ZrB12 (Fm-3m): theory against experiment

### Heat capacity at 300 K
| source | value | notes |
|---|---|---|
| r²SCAN | 169 J/(K mol ZrB12) | calculated |
| expt. | 116 J/(mol K) | heat capacity, UB12 type |

### C11
| source | value | notes |
|---|---|---|
| HSE | 460 GPa | calculated |
| PBE0 | 438 GPa | calculated |
| r2SCANh | 448 GPa | calculated |
| LDA | 460 GPa | calculated |
| revTPSS | 447 GPa | calculated |
| r²SCAN | 449 GPa | calculated |
| vdW-DF2 | 423 GPa | calculated |
| GGA-PBEsol | 442 GPa | calculated |
| rev-vdW-DF2 | 437 GPa | calculated |
| r2SCAN+D3 | 457 GPa | calculated |
| vdW-DF3-opt2 | 440 GPa | calculated |
| revPBE+D3 | 455 GPa | calculated |
| GGA-PBE | 435 GPa | calculated |
| PBE+D3 | 450 GPa | calculated |
| expt. | 443 GPa | low-temperature measurement |

### Density
| source | value | notes |
|---|---|---|
| r2SCAN+rVV10 | 3.64 g/cm³ | calculated |
| r²SCAN | 3.63 g/cm³ | calculated |
| GGA-PBE | 3.62 g/cm³ | calculated |
| GGA-PBEsol | 3.67 g/cm³ | calculated |
| expt. | 3.63 g/cm³ | cubic |
| expt. | 3.6 g/cm³ | - |
| expt. | 3.609 g/cm³ | X-ray density |
| expt. | 3.7 g/cm³ | UB12 type |

### Highest zone-center phonon (calculated without LO-TO splitting)
| source | value | notes |
|---|---|---|
| PET-OMat-S (machine-learned potential) | 1109 cm⁻¹ | calculated |
| HSE | 1126 cm⁻¹ | calculated |
| PBEsol+D3(BJ)-ATM | 1123 cm⁻¹ | calculated |
| r²SCAN | 1097 cm⁻¹ | calculated |
| SevenNet-0 (machine-learned potential) | 1089 cm⁻¹ | calculated |
| HISS | 1158 cm⁻¹ | calculated |
| CHGNet 0.3.0 (machine-learned potential) | 921.9 cm⁻¹ | calculated |
| GGA-PBEsol | 1101 cm⁻¹ | calculated |
| expt. | 1090 cm⁻¹ | single crystal, polarised Raman scattering |

### Volume
| source | value | notes |
|---|---|---|
| HSE | 7.689 Å³/atom | calculated |
| BLYP | 7.95 Å³/atom | calculated |
| OFR2 | 7.824 Å³/atom | calculated |
| BEEF-vdW | 7.8 Å³/atom | calculated |
| r²SCAN | 7.77 Å³/atom | calculated |
| LDA | 7.492 Å³/atom | calculated |
| r2SCAN+rVV10+SOC | 7.749 Å³/atom | calculated |
| RPBE | 7.818 Å³/atom | calculated |
| PET-MAD-S 1.6 (machine-learned potential) | 7.794 Å³/atom | calculated |
| GGA-PBE | 7.79 Å³/atom | calculated |
| optB88-vdW | 7.82 Å³/atom | calculated |
| PBE0 | 7.69 Å³/atom | calculated |
| SCAN | 7.73 Å³/atom | calculated |
| PBEsol+D3(BJ)-ATM | 7.568 Å³/atom | calculated |
| expt. | 7.82 Å³/atom | 293 K, diffraction |
| expt. | 7.81 Å³/atom | 140 K, diffraction |

### C44
| source | value | notes |
|---|---|---|
| HSE06+D3 | 284 GPa | calculated |
| GGA-PBEsol | 258 GPa | calculated |
| r²SCAN | 268 GPa | calculated |
| rVV10 | 253 GPa | calculated |
| LDA | 267 GPa | calculated |
| SCAN | 269 GPa | calculated |
| LAK | 276 GPa | calculated |
| revPBE | 248 GPa | calculated |
| GGA-PBE | 253 GPa | calculated |
| HSE | 271 GPa | calculated |
| r2SCAN+rVV10 | 269 GPa | calculated |
| B3LYP | 260 GPa | calculated |
| r2SCAN+D3 | 273 GPa | calculated |
| PBE0 | 271 GPa | calculated |
| expt. | 265 GPa | low-temperature measurement |